Simulation summary

- YWO4 (space group Cmmm), -3% biaxial strain in the (001) plane: PET-OMAD-S (machine-learned potential) V/N 12.5 Å^3/atom
- AlZn$_6$Ag$_3$ (space group P2$_1$/m, no. 11): r2SCAN meta-GGA V/N 15.1 Å^3/atom
- Ni$_4$PdCo$_2$Fe (space group P$\bar{4}$m2, no. 115): DFT (PBEsol) V/N 11.1 Å^3/atom
- SnZnAg$_2$S$_4$ (space group I$\bar{4}$2m, no. 121): DFT (PBEsol) V/N 22.2 Å^3/atom
- Ag$_2$TiHf (space group P4mm, no. 99): r2SCAN meta-GGA V/N 18.1 Å^3/atom
- GaIrLa (space group Pnma, no. 62): r2SCAN meta-GGA V/N 20.9 Å^3/atom
- BeLiAs (space group P4/nmm, no. 129): r2SCAN meta-GGA V/N 14.5 Å^3/atom [expt.: volume 14.57 Å³/atom (diffraction)]
- Ba5SrPd4 (space group C2/m): r2SCAN meta-GGA V/N 39.6 Å^3/atom
- Pt$_{12}$RuNi$_3$ (space group P4/mmm, no. 123): r2SCAN meta-GGA V/N 14.5 Å^3/atom
- SnLi$_2$GeBr$_6$ (space group R3, no. 146): r2SCAN meta-GGA (remark: doubtful: this method may have relaxed the cell to another structure than the given one) V/N 30.0 Å^3/atom
- Ni$_2$Te (space group P$\bar{3}$m1, no. 164): r2SCAN+rVV10 V/N 17.0 Å^3/atom
- AlInN$_2$ (space group Pna2$_1$, no. 33): r2SCAN meta-GGA V/N 12.7 Å^3/atom